Calculated properties

At the r²SCAN level, W3O6(BO3)2 (space group P1) shows a net magnetic moment μ of 0.00 μB/atom.
At the r²SCAN+U level, Li2FeSiO4 (lithium iron silicate) (space group Pc) shows a ΔHf of -2.48 eV per atom.
According to r²SCAN+rVV10, Ba2PtH4 (space group P-6m2) has a ΔHf of -0.47 eV per atom.
According to r²SCAN+rVV10, KTl(CO3)2 (space group R-3) has a ρ of 4.44 g/cm3 and an E_coh of 5.07 eV per atom.
According to r²SCAN, BaLa3Ga5Si (space group Amm2) has an average volume per atom of 26.6 Å^3/atom.
According to r²SCAN, of the electrons alone, HfSeS (space group R-3m) has a refr. index of 2.784 and a Δn of 1.066.
According to PBEsol, AlB2-type TiB2 (space group P6/mmm) (remark: without LO-TO splitting) has an ω_max(Γ) of 901 cm-1.
According to r²SCAN+U, the strontium lanthanum nickel oxide SrLaNiO4 (space group I4mm) has a ΔHf of -2.67 eV per atom.
At the a constant relaxation time in r²SCAN with spin-orbit coupling level, AuSe2Cl (space group Cmcm) (temperature: 300) shows an undoped Seebeck coefficient at 300 K of 2 μV K⁻¹.
At the HSE06+D3 level, UO2(SeO3) (space group P21/m) shows a ΔHf of -2.18 eV per atom. Experiment gives UO2(SeO3) (P21/m) a formation enthalpy of -1520 kJ/mol (298.15 K, National Bureau of Standards evaluation of thermochemical measurements).
At the HSE06 level, PbSbO2Cl (space group Cmcm) shows a Heyd–Scuseria–Ernzerhof (HSE06) bulk modulus B of 52 GPa, a HSE06 shear modulus G of 25 GPa and an E (HSE06) of 65 GPa.
According to PBEsol, NaLiO (space group F-43m) has a static k value of 8.8.
According to r²SCAN, an atomically thin sheet of LaYGeI2 (space group R3m) (N = 2 layers) (remark: doubtful) has a surface ionization energy of 4.99 eV.
At the SCAN level, CaSi2 (space group I4/mmm) shows a DOS within ~0.2 eV of EF of 0.360 states/eV per atom and an average electron speed at the Fermi level of 6.895 10⁵ m/s.
According to PBEsol, the magnesium zinc oxide MgZnO2 (space group P3m1) (ε_biax = -0.75% in the (0001) plane) has a transverse elastic wave velocity in the polycrystal of 3.136 km/s and a Debye temperature from elastic constants of 462.3 K.
At the r²SCAN level, the lithium palladium phosphide Li2PdP (space group F-43m) shows a net magnetic moment μ of 0.00 μB/atom.
According to r²SCAN+rVV10, RbCdF3 (rubidium cadmium fluoride) (space group Pm-3m) has a lowest Γ-point optical vibrational wavenumber of 73 cm-1 and a max. Gamma-point phonon frequency (incl. LO/TO splitting) of 491 cm-1.
At the r²SCAN level, the praseodymium indium nitride PrInN2 (space group Pna2_1) shows a ρ of 6.48 g/cm3.
At the r²SCAN level, the calcium manganese oxide CaMn2O4 (space group Fddd) shows a ρ of 4.33 g/cm3, an energy relative to competing phases of 46 meV atom⁻¹ and an E_coh of 5.29 eV per atom. Measurements on CaMn2O4 (marokite, Pbcm) find a density of 4.63 g/cm³ (calculated from X-ray cell).
At the HSE06 level, monoclinic potassium hexabromotellurate shows a calculated Eg of 2.76 eV. As measured, K2TeBr6 (P21/c) has an optical gap of 2.17 eV (optical).
According to revPBE, intermetallic CaSn (space group Cmcm) has a DOS within ~0.2 eV of EF of 0.496 states/eV per atom.
According to r²SCAN+rVV10, the cesium gold bromide CsAuBr2 (space group C2/c) has a net magnetic moment μ of 0.00 μB/atom.
According to r²SCAN, rocksalt-derived Mg2NbN3 (space group C2/m) (remark: without LO-TO splitting) has an ω_max(Γ) of 706 cm-1.
At the r²SCAN+rVV10 level, pašavaite (Pd3Pb2Te2) shows a width of the spectral range with hyperbolic behavior of 0.00 eV, a chroma √(a*² + b*²) of 3, a CIE L* of 76, a color coordinate a* of 1, a CIE b* of -3 and a minimum plasma energy over polarizations of 2.79 eV.
According to PBEsol, CuAu-ordered GaAlN2 (ε_biax = -1% in the (001) plane) (remark: doubtful) has a (001) out-of-plane strain of 1.103 %.
At the r²SCAN level, RbMoO(PO4)Cl (space group P4/nmm) shows a ΔHf of -2.24 eV per atom.
At the r²SCAN level, LiYPd2Bi2 (space group P63/mmc) shows a ρ of 9.31 g/cm3, an energy relative to competing phases of 115 meV atom⁻¹, an E_coh of 3.72 eV per atom and a DOS at EF of 0.40 per eV per atom.
At the MACE-MPA-0 (machine-learned potential) level, beta-PdCu (+2% strain applied along the [110] axis) shows an E_strained − E_unstrained of 1.847 meV atom⁻¹ and a longitudinal stress in uniaxial tension (+) or compression (−) of 2.269 GPa.
At the r²SCAN level, the lithium indium boride Li5InB4 (space group P2/m) shows a logarithmic average phonon frequency ω_log in r2SCAN of 32.6 meV, a λL (clean limit, r2SCAN) of 49 nm, a ξ0 (clean limit, r2SCAN) of 260 nm, a spread of SC gap Δ(k) over the FS, r2SCAN of 254 %, a λep⟨(ħω)²⟩ with the r²SCAN functional of 1708 meV² and a thermodynamic critical field Hc at 0 K of 20 mT.
According to PBEsol, rock-salt titanium nitride (space group Fm-3m) (uniaxial strain ∥ [110]: -3.6%, transverse dimensions constant) has a mean nearest-neighbour distance of 2.064 Å, a shortest Ti–neighbor distance in the first coordination shell of 2.064 Å and a largest Ti–ligand distance in the first coordination shell of 2.102 Å.
According to r²SCAN+rVV10, RbVBr3 (space group P63/mmc) has a ρ of 4.28 g/cm3, an energy relative to competing phases of -45 meV atom⁻¹ and an E_coh of 3.65 eV per atom.
At the PBEsol, from the optical spectrum level, the yttrium nickel telluride Y2NiTe6 (space group Amm2) (wavelength: 633, thickness: 10) shows a Drude plasma frequency of 5.78 eV.